DFT results

CaGd2Te4 [P2/m] by r2SCAN+rVV10 → atomic volume 35 Å³/atom
Mn3Rh2Pt [#164] by r²SCAN → atomic volume 14 Å³/atom
CsBaPaO4 [I4mm] by r²SCAN → atomic volume 20 Å³/atom
K2SrUTe4 [#10] by r2SCAN+rVV10 → atomic volume 38 Å³/atom
Tl2PBi [#122] by r²SCAN → atomic volume 34 Å³/atom
ZrIr2Pt [#123] by r²SCAN → atomic volume 16 Å³/atom
K2NaLiAg4I8 [#16] by r2SCAN+rVV10 → atomic volume 35 Å³/atom
CsNaGe2Br6 [#15] by r2SCAN+rVV10 → atomic volume 34 Å³/atom
Dy2ZrN3 [#164] by r²SCAN → atomic volume 14 Å³/atom
CrIr6Pd [#123] by GGA-PBEsol → atomic volume 14 Å³/atom
Na2NiSnF8 [#65] by r2SCAN+U → atomic volume 13 Å³/atom
LiMnAs [#129] by r²SCAN → atomic volume 18 Å³/atom; vs lab value: volume = 18.72 Å³/atom (diffraction)
HfTa2B2C2 [#187] by r²SCAN → atomic volume 11 Å³/atom
Tl2Pb2Te3 [#166] by r2SCAN+rVV10 → atomic volume 35 Å³/atom
Na4MnPu3Se8 [#166] by r2SCAN+rVV10 → atomic volume 25 Å³/atom
NiCrTe3 [#148] by r²SCAN → atomic volume 24 Å³/atom
Ti9O4N7 [P-3m1] by r²SCAN → atomic volume 10 Å³/atom
V4AuSiC2 [#187] by r2SCAN+SOC → atomic volume 12 Å³/atom
wurtzite ZnS [P63mc], +1% biaxial strain in the (10-10) plane by vdW-DF2 → atomic volume 22 Å³/atom; vs lab value: unstrained ZnS (P63mc): volume = 19.81 Å³/atom (diffraction)
ScZr5Ir6 [#12] by r²SCAN → atomic volume 18 Å³/atom
NbNi4 [I4/m] by LDA → atomic volume 11 Å³/atom
Ge3C2 [I-4m2] by r2SCAN+rVV10 → atomic volume 15 Å³/atom
TiP2O7 [#7] by r2SCAN+rVV10 → atomic volume 13 Å³/atom
V5Al4 [#139], +1% isotropic strain within the (110) plane by MACE-MPA-0 (machine-learned potential) → atomic volume 14 Å³/atom
cubic K3ScF6 [#225] by r²SCAN → atomic volume 18 Å³/atom
LaTaO4 [#88], +3.6% isotropic strain within the (001) plane by r²SCAN → atomic volume 15 Å³/atom; vs lab value: unstrained LaTaO4 (Cmc21): volume = 13.72 Å³/atom (diffraction)
MgNiCo3O8 [#166] by r2SCAN+U → atomic volume 10 Å³/atom
Sr2AcAlO5 [#140] by r²SCAN → atomic volume 14 Å³/atom
IrB [#63] by optB88-vdW → atomic volume 12 Å³/atom
InSb3N2As2 [#156] by optB86b-vdW (remark: doubtful: it relaxed to a cell whose proportions differ from the given one's by over 8%) → atomic volume 25 Å³/atom
Sb4STe5 [#12] by rVV10 → atomic volume 33 Å³/atom
Mn2Ru5 [#15] by r²SCAN → atomic volume 13 Å³/atom